Calculations on lithium ditungstate [#139] with DFT-HSE06 yield a calculated direct band gap of 2.86 eV. Experimentally, Li2W2O7 (P-1) has a band gap of 4.03 eV (powder, UV-Vis diffuse reflectance).
Calculations on hydroxylborite (BH3Mg3O6) with diffusion Monte Carlo on cohesion (with LDA's fixed nodes, against r²SCAN) yield a DMC correction to the cohesive energy of -0.07 eV per atom.
Calculations on ordered Mg0.75Zn0.25O [#221] with DFT-PBEsol yield a G_VRH of 110.2 GPa, a polycrystalline Young's modulus (Hill) of 270.6 GPa, a second-order elastic constant C11 of 284.1 GPa, a second-order elastic constant C12 of 106.8 GPa and a second-order elastic constant C44 of 127.4 GPa.
With DFT-PBEsol, we obtain for CrB-type tantalum monoboride a lowest zone-centre optic mode frequency (negative when imaginary) of 169.1 cm-1, an e-ph coupling constant of 0.238 and an electronic mean free path at T = 300 K of 18.04 nm.
Calculations on Al2AsGaP2 [#119] with PET-MAD-S 1.6 (machine-learned potential) yield a G_VRH of 45.48 GPa, a polycrystalline Young's modulus (Hill) of 113.3 GPa, a second-order elastic constant C11 of 143.8 GPa, a second-order elastic constant C12 of 24.67 GPa, a second-order elastic constant C13 of 53.96 GPa and a second-order elastic constant C33 of 115.2 GPa.
Calculations on Li6CuFe2O10 [C2/m] with r²SCAN+U yield a calculated direct band gap of 0.52 eV.
Calculations on tungsten(VI) oxide [#129] with DFT-HSE06 yield an average volume per atom of 13.9 Å³/atom. As measured, WO3 (P4/nmm) has a volume of 13.83 Å³/atom (diffraction).
With r²SCAN+rVV10, we obtain for NNiSr [#123] an average volume per atom of 16.9 Å³/atom.
With DFT-PBE, we obtain for SrIr2P2 [P3221] a density of 9.38 g cm⁻³, a signed distance to the hull of all other phases (positive above) of -91 meV per atom and a crystal binding energy relative to isolated atoms of 5.56 eV per atom.
With DFT-PBEsol, we obtain for lithium indium selenide [#166] an average volume per atom of 21.1 Å³/atom.
Calculations on SnTc2Zr [#225] with DFT-r2SCAN yield a density of 9.74 g cm⁻³, a signed distance to the hull of all other phases (positive above) of 98 meV per atom, a crystal binding energy relative to isolated atoms of 5.59 eV per atom and a DOS at E_F of 0.68 per eV per atom.
Calculations on alpha-Sn [Fd-3m] (+1.6% biaxial strain in the (110) plane) with PET-OMat-S (machine-learned potential) yield an average volume per atom of 37.7 Å³/atom. Measurements on unstrained Sn (Fd-3m) find a volume of 34.19 Å³/atom (diffraction).
Calculations on Nb2Sn5 [#22] with r²SCAN+rVV10 yield a net magnetization of 0.00 Bohr magnetons per atom.
With PBE+D3(BJ), we obtain for a two-dimensional (2D) nanosheet of S4TaW [#8] (1-layer slab) a cleaving energy of 0.59 J m⁻².
With PET-OMat-S (machine-learned potential), we obtain for rock-salt yttrium arsenide (remark: without LO-TO splitting) a highest Γ-point phonon frequency of 165 cm-1.
With PBE+D3(BJ), we obtain for P substituting for S in In3GaSe3S [P3m1] (1 in 4) (remark: doubtful: the moment doesn't fit the electron count, so bands are partly filled on this k-mesh) a calculated gap between the highest occupied and lowest unoccupied levels of 0.000 eV.
Calculations on cubic RbGeBr3 [Pm-3m] with DFT-HSE06 yield a calculated direct band gap of 0.89 eV.
With r²SCAN+rVV10, we obtain for klockmannite CuSe [P63/mmc] a minimum plasma energy over polarizations of 1.50 eV, a solar-weighted absorptance of a planar surface of 59 %, a localized surface plasmon resonance quality factor −ε_1/ε_2 at 633 nm of 0.00, a reflectance R at λ = 633 nm of 27 %, a visible light transmission (VLT) at 10 nm film thickness of 44 % and a polarization-dependent reflectance difference (633 nm) of 25 points.
With r²SCAN+rVV10, we obtain for InPBr [P-3m1] a calculated electronic band gap of an unsupported layer of 0.62 eV.
Calculations on ScIr3B2 [P6/mmm] with DFT-PBE yield an E_f of -0.61 eV per atom.
Calculations on KTi3Bi3Te [R-3m] with DFT-r2SCAN yield an E_f of -0.50 eV per atom.
With DFT-PBEsol, we obtain for BInN2 [#115] (remark: without LO-TO splitting) a highest Γ-point phonon frequency of 880 cm-1.
With r²SCAN+rVV10, we obtain for CaSb2Zn [#129] an E_f of -0.61 eV per atom.
With DFT-r2SCAN, we obtain for LaCo2As2 [I4/mmm] a density of 7.82 g cm⁻³, a crystal binding energy relative to isolated atoms of 4.58 eV per atom and a DOS at E_F of 0.521 per eV per atom.